Values from experiment

| composition | cell volume [Å³], measured |
|---|---|
| CdI2 (α (C6), P-3m1, Z = 1) | 106.4 |
| SnS (Pnma, 8 atoms per cell, 295 K, powder XRD) | 192.1 |